DFT results

## Be1 Cu7 Ge1 [Cm, no. 8]
r²SCAN results
cell volume per atom: 11.5 Å3/atom

## Al1 Ni1 Pt2 [I4/mmm, no. 139]
r²SCAN results
cell volume per atom: 13.6 Å3/atom

## Co2 Hf1 Sc2 Zr2 [P1, no. 1], [100] axis strained uniaxially by -1%
r²SCAN results
cell volume per atom: 19.3 Å3/atom

## O16 Sc4 Si1 V3 [C222, no. 21]
r2SCAN+U results
cell volume per atom: 11.6 Å3/atom

## Br6 Co2 Cs1 K1 [C2/c, no. 15]
r2SCAN+U+rVV10 results
cell volume per atom: 34.9 Å3/atom

## MoFe3Ni12 [P4/mmm]
r²SCAN results
cell volume per atom: 11.1 Å3/atom

## CsIF6 (cesium hexafluoroiodate(V)) [R-3m, no. 166]
revTPSS results
cell volume per atom: 21.1 Å3/atom

## Ba2 Fe1 O6 Rh1 [Fm-3m, no. 225]
r2SCAN+U results
cell volume per atom: 12.9 Å3/atom

## ordered CdTe0.75Se0.25 [P6_3mc, no. 186]
r²SCAN results
cell volume per atom: 33.5 Å3/atom

## Ba1 Ga1 Pt1 Sn2 [I4mm, no. 107]
HSE results
cell volume per atom: 25.2 Å3/atom

## Al1 C1 Ti1 [P4/nmm, no. 129]
r²SCAN results
cell volume per atom: 12.2 Å3/atom

## Al6 As1 N1 P4 [P3m1, no. 156]
GGA-PBEsol results
cell volume per atom: 19.1 Å3/atom

## Cs7 Cu1 I8 O48 Sn8 [P3, no. 143]
r2SCANh results
cell volume per atom: 18.4 Å3/atom

## Co3 O8 Te1 [P1, no. 1]
r2SCAN+U results
cell volume per atom: 9.3 Å3/atom

## Cu6NbO8 [F222]
r2SCAN+U results
cell volume per atom: 12.7 Å3/atom

## Li1 Te2 Y1 [P-3m1, no. 164]
r²SCAN results
cell volume per atom: 28.7 Å3/atom

## B2 Ir1 La2 N2 Ni1 [P-4m2, no. 115]
r²SCAN results
cell volume per atom: 13.5 Å3/atom

## In4Ga3P3As4 [R3m], -3% uniaxial strain along [0001]
PET-OMat-S (machine-learned potential) results
cell volume per atom: 25.4 Å3/atom

## Cl8 Cs1 Np1 Rb2 [P2/m, no. 10]
r2SCAN+rVV10 results
cell volume per atom: 35.5 Å3/atom

## Bi1 Fe2 In1 O6 [R3, no. 146]
r2SCAN+U results
cell volume per atom: 11.9 Å3/atom

## Ga2 Ge1 Se1 [I-42d, no. 122], under 4 GPa
HSE results
cell volume per atom: 22.6 Å3/atom

## Au1 Ca2 N1 [R3m, no. 160]
DFT-LDA results
cell volume per atom: 18.7 Å3/atom
observed: Au1 Ca2 N1 (Cmcm): volume = 19.89 Å³/atom (diffraction)

## WTi3Si4 [Pmm2]
PET-OMat-S (machine-learned potential) results
cell volume per atom: 14.9 Å3/atom

## Pd5Au2Cu [I4/mmm]
GGA-PBEsol results
cell volume per atom: 14.8 Å3/atom

## Tl4MgBr6 [P4/mnc]
r2SCAN+rVV10 results
cell volume per atom: 30.8 Å3/atom

## Al2 La1 O6 Y1 [Imm2, no. 44], [100] axis strained uniaxially by +1.6%
PET-OMat-S (machine-learned potential) results
cell volume per atom: 10.9 Å3/atom

## Mg2 O5 S1 [C2/m, no. 12]
r²SCAN results
cell volume per atom: 12.6 Å3/atom

## Cu2 Ge2 Zn1 [P-3m1, no. 164]
r²SCAN results
cell volume per atom: 16.7 Å3/atom

## Zn2As2O7 (zinc pyroarsenate) [P-1, no. 2]
GGA-PBEsol results
cell volume per atom: 12.0 Å3/atom
observed: Zn2As2O7 (C2/c): volume = 12.13 Å³/atom (240 K, diffraction)

## B1 Fe1 Ta1 [Pnma, no. 62]
r²SCAN results
cell volume per atom: 11.1 Å3/atom

## Ca1 Ge8 Mg3 O20 [Pm, no. 6]
MACE-MPA-0 (machine-learned potential) results
cell volume per atom: 10.7 Å3/atom

## kesterite copper zinc tin sulfide
PBE0 results
cell volume per atom: 20.2 Å3/atom
observed: volume = 20.02 Å³/atom (293 K, diffraction)